Computed values

| crystal | symmetry | case | method | remark | volume [Å³ per atom] | lab value |
|---|---|---|---|---|---|---|
| Cu3Au-type PtCu₃ | - | +3% axial strain in the [110] direction | HSE06 hybrid DFT | - | 12.9 | - |
| C₉H₇AgBF₄N₇ | P2₁/m | - | r2SCAN+rVV10 | - | 10.3 | - |
| AcCuF₆ | C2/m | at a pressure of 2.5 GPa | HSE06 hybrid DFT | - | 12.4 | - |
| KAgC₂ | P4₂/mmc | - | DFT-LDA | doubtful: it relaxed to a cell whose proportions differ from the given one's by over 8% | 22.3 | - |
| PbCdSn₂Se₄ | Imma | - | DFT (PBEsol) | - | 25.9 | - |
| CaIn3 | Fm-3m | - | r2SCAN meta-GGA | - | 26.8 | - |
| NaTaN2 | R-3m | at 2.5 GPa | MACE-MPA-0 (machine-learned potential) | - | 12.1 | - |
| CuAuGeSe₃ | P2₁/c | - | r2SCAN+rVV10 | - | 22.9 | - |
| V₉O₁₇ | P-1 | - | r2SCAN+U | - | 10.0 | volume 9.96 Å³/atom (diffraction) |
| K₂UO₄ | Cmmm | - | revPBE0 | - | 22.1 | K2UO4 (I4/mmm): volume 17.62 Å³/atom (diffraction) |
| HfMoSi | P-62m | - | HSE06 hybrid DFT | - | 16.4 | - |
| Si₃C | P3m1 | at a pressure of 12 GPa | r2SCAN meta-GGA | doubtful: the cell's symmetry or starting geometry may have kept it from a lower structure | 12.5 | - |
| HfO₀.₁₄₈Se₁.₈₅₂ | P-3m1 | random substitutional alloy | r2SCAN+rVV10 | The cell didn't keep the structure that is given, since its atoms moved up to 0.9 Å from their sites, so its values are those of a distorted form | 24.8 | - |
| PbHg₂Zn₂Se₅ | R3m | - | DFT-LDA | - | 27.5 | - |
| BaMg2O3 | Immm | - | optB86b-vdW | - | 13.2 | - |
| BiIn3Te2 | I4/mmm | - | r2SCAN+rVV10 | - | 29.8 | - |